Mn2Cr5O12 in #9 / r2SCAN+U / density 4.95 g/cm³
Fe3Zn in #123 / r2SCAN / energy of formation 0.0 eV per atom
La2Ir2I in #187 / r2SCAN / density 9.03 g/cm³ / cohesive energy 5.80 eV/atom / states at Fermi level 0.76 per eV per atom
BiAuF6 in #15 / r2SCAN / density 7.17 g/cm³ / energy above competing phases 45 meV/atom / cohesive energy 3.23 eV/atom
Ba2(BO3)(NO3) in #59 / r2SCAN / net moment 0.0 μB per atom
ordered InTe0.5S0.5 in #59 / HSE06 / calculated band gap 1.4 eV
CdHfO3 (cadmium hafnate) in #161 / PBEsol / energy of formation -2.5 eV per atom
MnTcI2Cl4 in C2 / r2SCAN+U / largest atomic moment 4.46 μB / magnetisation 0.00 T / lead of parallel spins over the best other order -15 meV per magnetic atom
Na2TlSb in Fm-3m / HSE06 / energy of formation -0.4 eV per atom
BaS2 (barium disulfide) in #15 / r2SCAN / energy of formation -1.7 eV per atom
CuSi2P3 in #44 / HSE06 / calculated least direct gap 0.29 eV / density 3.28 g/cm³
CaEu2H6 in #189 / HSE06 / calculated least direct gap 2.03 eV / density 4.95 g/cm³
Gd2CBr2 in #164 / r2SCAN+rVV10 / net moment 2.8 μB per atom
LiRhV2O6 in Pnnm / r2SCAN / largest atomic moment 0.81 μB / magnetisation 0.25 T / size of the spin polarisation at Fermi level 100 % / lead of parallel spins over the best other order 33 meV per magnetic atom
HfMnAs2 in #186 / r2SCAN / net moment 0.0 μB per atom
YBiO3 in #148 / r2SCAN+D4 / energy of formation -2.5 eV per atom
Co4Pd in #71 / MACE-MPA-0 (machine-learned potential) / energy of formation 0.1 eV per atom
Li2Se (dilithium selenide) in #62 / r2SCAN / energy of formation -1.4 eV per atom [observed: Li2Se (Fm-3m): formation enthalpy = -425.8 kJ/mol (electrochemistry and calorimetry)]
Pt2Xe3F14 in P-1 / r2SCAN+D4 / net moment 0.0 μB per atom
Sr3LuNiO6 in #167 / r2SCAN / volume 14 Å³ per atom
CsSbO3 in P21/m / r2SCAN / volume 20 Å³ per atom
LiMg2N in #194 / PBE / volume 16 Å³ per atom
Pd5Sn3 in #63 / PBE / volume 18 Å³ per atom
Na3Fe2N4 in #2 / PBEsol+DMFT at 600 K / magnetic ions' share of the states at the poorer edge of the gap by DMFT, taken as 0 if there is no gap or a wide band sets it 0.0 % / mean lasting moment of the Fe atoms by DMFT 0.6 μB
LiCr(CN2)2 in Pnnm / PBE / volume 10 Å³ per atom
As4Te5I2 in #166 / r2SCAN+D4 / density 5.84 g/cm³ / energy above competing phases 15 meV/atom
CaZn5 in #191 / PBEsol / resistivity from phonons at 300 K (in the basal plane) 13.90 μΩ cm / resistivity from phonons at 300 K (along c) 9.505 μΩ cm / electron-phonon coupling constant λ 0.423 / electrons' mean free path at 300 K 10.71 nm
KCuAl2SeS3 in #40 / r2SCAN+rVV10 / holes' distance to the next band at their edge 0.96 eV / electrons' least distance to the next band, among the states near their edge 0.34 eV / holes' least distance to the next band, among the states near their edge 0.68 eV
Heusler TiCo2Mn in Fm-3m / PBE / net moment 1.2 μB per atom
CuCrF6 in P-31c / r2SCAN+U / largest atomic moment 2.18 μB / magnetisation 0.14 T / lead of parallel spins over the best other order -154 meV per magnetic atom
Cs2Ac3SbTe4 in #166 / r2SCAN+rVV10 / density 5.94 g/cm³ / energy above competing phases 2 meV/atom / cohesive energy 4.31 eV/atom
PbSrHfSnO6 in Pmmm, at 6 GPa / HSE06@PBE / calculated band gap 4.6 eV